| Crystal | Space group | System | Theory | Remark | Result | observed |
|---|---|---|---|---|---|---|
| orthorhombic I5K2U | No. 62 | - | r2SCAN+U | - | VB effective density of states at 300 K 1.2e+21 cm⁻³; spacing between the uppermost valence band and the next one of like spin 0.00 eV; E_VBM − E_VBM(opposite spin) 1.17 eV | - |
| petedunnite (CaO6Si2Zn) | - | (1 1 0) surface plane, terminated by O over Zn | DFT (r2SCAN) | - | surface energy 0.91 J/m² | - |
| trigonal Ba3NaO9Ta2 | No. 164 | neutral Na on the Ba site (Na_Ba) (site 1 of 2), 30 atoms per supercell | DFT (LDA) | - | density of states N(E) averaged over approximately E_F ± 0.4 eV 0.663 states/eV per atom | - |
| Pm-3m LaCd(110) on P43212 Cu2S(100) | - | - | r2SCAN+rVV10 | - | minimum distance across the interface d_min 2.54 angstrom; interfacial dipole -1.51 eV | - |
| triclinic O9V4Zn2 | No. 2 | - | r2SCAN+U | - | elastic constant C45 0.8 GPa; elastic constant C46 0.1 GPa; elastic constant C56 10.5 GPa | - |
| hexagonal GaPd2Y | No. 194 | - | DFT (r2SCAN) | - | Y 4d partial density of states at the Fermi level per eV per Y atom 0.64; Pd 4d partial density of states at the Fermi level per eV per Pd atom 0.17; Ga 4s partial density of states at the Fermi level per eV per Ga atom 0.044; Ga 4p partial density of states at the Fermi level per eV per Ga atom 0.76 | - |
| Cs2KAg3C6 | C2/m | - | DFT (r2SCAN) | - | ε(0) 6.7 | - |
| orthorhombic La3S6Sn | No. 36 | - | r2SCAN+rVV10 | - | electronic density of states at the Fermi level N(E_F) 0.13 per eV per atom | - |
| largely disordered Sr on amorphous ZrO2 with 2 O/nm² between them | - | - | r2SCAN with HSE06 band edges | a learned potential made the glass; doubtful | p-type barrier height 4.445 eV | - |
| PbS | P21/m | - | r2SCAN+rVV10 | - | electron DOS effective mass 0.31 m_e; effective density of states at the conduction band edge at 300 K 4.3e+18 cm⁻³; splitting between the lowest and second-lowest conduction bands 0.72 eV; m_h 0.35 m_e; m_h* (DOS) 0.67 m_e; VB effective density of states at 300 K 1.4e+19 cm⁻³ | PbS (halite, Fm-3m): hole mass = 0.1 m_e (density-of-states) |
| LiMgPdSn | F-43m | - | r2SCAN+rVV10 | - | net spin moment 0.00 μB per atom | - |
| ScCu/AlSb(001) | - | - | r2SCAN with HSE06 band edges | this method failed its lab check | n-type barrier height 0.49 eV; p-type barrier height 1.08 eV | - |
| tetragonal SnTeZr | No. 129 | - | Meep, on r2SCAN+rVV10 | - | extinction ratio of the wire-grid polarizer at 365 nm 44.8 dB; optical transmittance of the wire grid at a wavelength of 365 nm 61 % | - |
| MgHfCo2 | Fm-3m | - | r2SCAN + SOC | - | m_orb(Co) for M ∥ c 0.063 Bohr magnetons; orbital moment μ_L of Co for spins parallel to the a axis 0.047 Bohr magnetons | - |
| monoclinic CrMnO6Y2 | No. 14 | - | r2SCAN+U and HSE06 | - | ε(0) 17.6 | - |
| rhombohedral Ba2CuPt | No. 160 | (11-20) surface plane, 4.4 Å thick film | DFT (PBEsol) | - | E_vac − E_F 2.67 eV | - |
| I-42d AgInSe2(110) on I-42d CdGeAs2(110) | - | - | r2SCAN+rVV10 with dielectric-dependent hybrid r2SCAN band edges | not checked against measurements | band offset VBM(AgInSe2) − VBM(CdGeAs2) -0.54 eV; band offset CBM(AgInSe2) − CBM(CdGeAs2) 0.04 eV | - |
| ganomalite (Ca5MnO33Pb9Si9) | - | - | r2SCAN+U | - | elastic constant C11 80.7 GPa; elastic constant C12 17.5 GPa; elastic constant C13 25.9 GPa; elastic constant C33 158 GPa; elastic constant C44 28.3 GPa | - |
| Pm-3m LaZn(110) on I41/amd Sn(101) | - | - | r2SCAN+rVV10 | - | work of separation 1.87 J/m²; minimum distance across the interface d_min 2.69 angstrom; work function of LaZn minus that of Sn -1.18 eV | - |
| cubic CeN | No. 225 | (1 1 1) surface plane, terminated by N over Ce and, on the other side, terminated by Ce over N | DFT (r2SCAN) | - | γ_avg 1.87 J/m²; average of the principal surface stresses (mean of both faces, tension positive) -2.1 N/m | - |
| Fe2Cl13 | P-1 | - | r2SCAN+U+rVV10 | - | E_above_hull 75 meV per atom; density 2.29 g/cm³ | - |
| orthorhombic B4NiY | No. 65 | - | DFT (r2SCAN) | - | optical reflectivity R at 450 nm 41 %; optical reflectivity R at 550 nm 39 %; optical reflectivity R at 633 nm 40 %; optical reflectivity R at 650 nm 40 % | - |
| ferroelectric Bi2Nb2O9Sr | - | - | DFT (LDA) | - | calculated direct band gap 2.31 eV | band gap = 3.43 eV (powder, UV-visible absorption edge) |
| Li2ZrTeO6 | R3 | at 600 K | DFT (r2SCAN) | - | 50% thermal conductivity accumulation frequency 83 cm^-1; 90% thermal conductivity accumulation frequency 214 cm^-1 | - |
| trigonal HfS6Zr2 | No. 162 | - | evGW0@r2SCAN | - | calculated minimum direct band gap 2.658 eV | - |
| tetragonal AuBa2Pd | No. 123 | - | DFT (r2SCAN) | - | Fermi-level density of states g(E_F) in the presence of SOC 0.49 per eV per atom | - |
| ZrS2Br2 | - | sheet | HISS | - | calculated largest spacing between adjacent energy levels near the Fermi level 2.931 eV; calculated occupied-unoccupied gap 2.931 eV | - |
| trigonal In2La3Mg | No. 164 | - | DFT (r2SCAN) | - | median phonon energy weighted by contribution to the resistivity at 77 K 5.5 meV | - |
| defect chalcopyrite HgIn2Te4 | No. 82 | - | vdW-DF3-opt2 | - | formation energy per atom -0.24 eV atom⁻¹ | - |
| HfSi(001) on Ge4As2Te7(0001) | - | - | r2SCAN+rVV10 with HSE06 band edges | this method failed a lab check: a barrier's change between two metals on one substrate | p-type barrier height 0.06 eV | - |
| triclinic O11Sr3Te4 | No. 2 | - | hybrid DFT (HSE06) | - | calculated direct band gap 4.42 eV; calculated energy gap including spin-orbit interaction 4.36 eV; calculated lowest direct bandgap including spin-orbit interaction 4.40 eV | - |
| LiCoO2(10-14) on an orthorhombic BaTiO3(100) substrate | - | - | r2SCAN+rVV10 | - | work of separation 2.59 J/m²; minimum distance across the interface d_min 1.94 angstrom; interfacial dipole -0.244 eV | - |